[PET-OMAD-S (machine-learned potential)] Ta2Nb7 in C2/m, at 8 GPa: cell volume per atom = 16.7 Å³/atom
[SevenNet-l3i5 (machine-learned potential)] rhombohedral CaF6Mn in R-3, -4.5% uniaxial strain along [0001]: cell volume per atom = 16.4 Å³/atom
[r2SCAN meta-GGA] monoclinic Ca3GeHf2 in Pm: cell volume per atom = 30.0 Å³/atom
[r2SCAN meta-GGA] tetragonal AlBeRh2 in P4/mmm: cell volume per atom = 11.9 Å³/atom
[r2SCAN meta-GGA] YSi2N3 in Pnma: cell volume per atom = 12.7 Å³/atom
[r2SCAN meta-GGA] Sc0.5Mg0.5Pd3 in Pm-3m, random substitutional alloy: cell volume per atom = 15.5 Å³/atom
[r2SCAN meta-GGA] MgZr3C2N2 in R-3m: cell volume per atom = 12.3 Å³/atom
[r2SCAN+rVV10] tetragonal BaPdTe in I4_1md: cell volume per atom = 29.1 Å³/atom
[MS1] trigonal Bi2O6Sr in P-31m, +1% uniaxial strain along [11-20]: cell volume per atom = 16.5 Å³/atom [lab value: unstrained Bi2O6Sr (P-31m): volume 15.77 Å³/atom (diffraction)]
[HSE06 hybrid DFT] Au4Mg3 in Immm: cell volume per atom = 17.7 Å³/atom
[HSE06+D3] monoclinic BrIIn2Te2 in Cm: cell volume per atom = 39.5 Å³/atom
[r2SCAN+U+rVV10] Cr2Os2O11 in R-3m: cell volume per atom = 13.2 Å³/atom